Crystal; Symmetry; Theory; Average linear thermal expansion coefficient at 300 K (HSE06) [10⁻⁶/K]; Mean α_L (HSE06, 300–1000 K) [10⁻⁶/K]; Average Grüneisen parameter at 300 K (HSE06); Rate of pressure rise with temperature at constant volume (HSE06, 300 K) [MPa/K]; Reuss bulk modulus B_R at 300 K (HSE06) [GPa]; HSE06 isobaric heat capacity at 300 K [J/(mol K)]; experimental value
CuHg₂AlS₄; I-4, no. 82; first-order quasi-harmonic phonons in HSE06 (with r2SCAN's k-mesh correction); 8.5; 9.3; 1.007; 1.71; 65.8; 182.4; -
zinc-blende GaP; F-43m; first-order quasi-harmonic phonons in HSE06 (with r2SCAN's k-mesh correction); 4.9; 5.7; 0.72; 1.26; 85.6; 43.6; linear thermal expansion coefficient = 5.3 10⁻⁶/K (zincblende, 300 K), Grüneisen parameter = 0.76 (high-temperature value, thermal expansion), bulk modulus = 88 GPa (293 K), heat capacity = 43.2 J/(mol K) (300 K)
strontium indate (SrIn2O4); Pnma, no. 62; first-order quasi-harmonic phonons in HSE06 (with r2SCAN's k-mesh correction); 9.6; 10.8; 1.59; 4.09; 139.4; 147.0; -
Sc₄Ir₂Pd; R-3m, no. 166; first-order quasi-harmonic phonons in HSE06 (with r2SCAN's k-mesh correction); 9.6; 10.1; 1.73; 3.61; 123.1; 169.4; -
MgZn3Se4; P-43m; first-order quasi-harmonic phonons in HSE06 (with r2SCAN's k-mesh correction); 7.6; 8.1; 0.81; 1.31; 56.7; 188.8; -
α-gallia (Ga2O3); -; first-order quasi-harmonic phonons in HSE06 (with r2SCAN's k-mesh correction); 7.0; 8.6; 1.52; 4.82; 225.9; 94.0; "linear thermal expansion coefficient = 11 10⁻⁶/K (α (corundum), powder, along c), bulk modulus = 220 GPa (powder, synchrotron X-ray diffraction in a diamond-anvil cell); Ga2O3 (C2/m): heat capacity = 91.8 J/(mol K) (298 K)"
Sr3Ga4O9; P-1; first-order quasi-harmonic phonons in HSE06 (with r2SCAN's k-mesh correction); 7.2; 8.4; 0.81; 1.71; 78.8; 315; -
GeSi7; P-43m; first-order quasi-harmonic phonons in HSE06 (with r2SCAN's k-mesh correction); 3.0; 3.9; 0.51; 0.83; 93.3; 160.8; -
YNbN₂; P6₃/mmc, no. 194; first-order quasi-harmonic phonons in HSE06 (with r2SCAN's k-mesh correction); 5.3; 6.4; 1.55; 3.97; 248.6; 74.8; -
ordered HfCoSb₀.₅As₀.₅; I-42d, no. 122; first-order quasi-harmonic phonons in HSE06 (with r2SCAN's k-mesh correction); 7.4; 7.8; 1.60; 3.62; 160.1; 70.5; -
Sr₃As₄; Fdd2, no. 43; first-order quasi-harmonic phonons in HSE06 (with r2SCAN's k-mesh correction); 16.1; 16.4; 1.32; 1.84; 36.1; 172.2; -
Sr2CuSi; R3m; first-order quasi-harmonic phonons in HSE06+D3 (with r2SCAN's k-mesh correction); 11.7; 12.2; 0.70; 0.93; 25.5; 97.2; -